First-principles data

Calculations on CaY2Al2 (space group P4/mbm) with r2SCAN yield a Bader partial charge averaged over Ca sites of 1.13 e, a Bader partial charge averaged over Y sites of 1.31 e and a Bader partial charge averaged over Al sites of -1.88 e. Calculations on p-type conduction in SrTaSbO6 (space group P-31c) with HSE06 + spin-orbit coupling (remark: The holes are so heavy that they may hop rather than move in bands, which the calculation assumes) yield a Seebeck coefficient at 600 K and a carrier concentration of 1e+18 cm⁻³ of 864 μV/K, a Seebeck coefficient at 600 K and a carrier concentration of 1e+19 cm⁻³ of 665 μV/K, a Seebeck coefficient at 600 K and a carrier concentration of 1e+20 cm⁻³ of 467 μV/K and a Seebeck coefficient at 600 K and a carrier concentration of 1e+21 cm⁻³ of 270 μV/K. Calculations on HfZrAuN (space group Cmcm) with r2SCAN yield a principal component of the electric field gradient at the zirconium site of -1.69 ×10²¹ V/m² and a Zr quadrupolar asymmetry parameter ηQ of 0.61. With r2SCAN, we obtain for Y2Ir5InB2 (space group P4/mbm) a per-atom electron population of the occupied In(5p) states of 2.4, an EF-referenced center of mass of the occupied In 5p partial DOS of -3.73 eV, a per-atom electron population of the occupied B(2p) states of 2.5 and an EF-referenced center of mass of the occupied B 2p partial DOS of -4.90 eV. Calculations on VAsTe (space group Immm) with r2SCAN yield a per-atom electron population of the occupied V(3d) states of 3.9, an EF-referenced center of mass of the occupied V 3d partial DOS of -1.94 eV, a per-atom electron population of the occupied As(4s) states of 1.8, an EF-referenced center of mass of the occupied As 4s partial DOS of -10.87 eV, a per-atom electron population of the occupied As(4p) states of 3.5 and an EF-referenced center of mass of the occupied As 4p partial DOS of -3.65 eV. Calculations on Cu2O(SO4) (space group C2/m) with MS2 yield a spin magnetic moment of Cu of 0.68 Bohr magnetons. In experiments on it, the ordered moment is 0.86 μB (monoclinic dolerophanite, for Cu, 1.5 K, neutron powder diffraction). With PET-MAD-S 1.6 (machine-learned potential), we obtain for VMo2 (space group C2/m) a lowest q = 0 optical phonon frequency ν_opt (minus sign if imaginary) of 174.2 1/cm. With r²SCAN+rVV10, we obtain for K3Tl2AgI6 (space group C2/m) a principal component of the electric field gradient at the thallium site of 2.69 ×10²¹ V/m², a Tl quadrupolar asymmetry parameter ηQ of 0.17, a principal component of the electric field gradient at the silver site of -0.186 ×10²¹ V/m² and an Ag quadrupolar asymmetry parameter ηQ of 0.49. Calculations on p-type conduction in half-Heusler MgCuSb (space group F-43m) with HSE06 + spin-orbit coupling yield a Seebeck coefficient at 300 K and a carrier concentration of 1e+18 cm⁻³ of -1 μV/K, a Seebeck coefficient at 300 K and a carrier concentration of 1e+19 cm⁻³ of 0 μV/K, a Seebeck coefficient at 300 K and a carrier concentration of 1e+20 cm⁻³ of 1 μV/K and a Seebeck coefficient at 300 K and a carrier concentration of 1e+21 cm⁻³ of 10 μV/K. With r²SCAN+rVV10, we obtain for C2H10F7N2Ta (space group C2/c) a shear modulus G of 8.6 GPa, an E of 22.9 GPa, a Poisson ratio of 0.34, a theoretical density of 3.11 g/cm^3, an incompressibility K of 22.4 GPa and a universal elastic anisotropy index of 4.0. With HSE06, we obtain for Mg2NF (space group I41/amd) a largest principal value of the lattice thermal conductivity tensor at 300 K (HSE06, phonon BTE) of 16.67 W/(m K). With r2SCAN, we obtain for Y2HfPd9 (space group P4/mmm) a heat of formation of -0.89 eV per atom.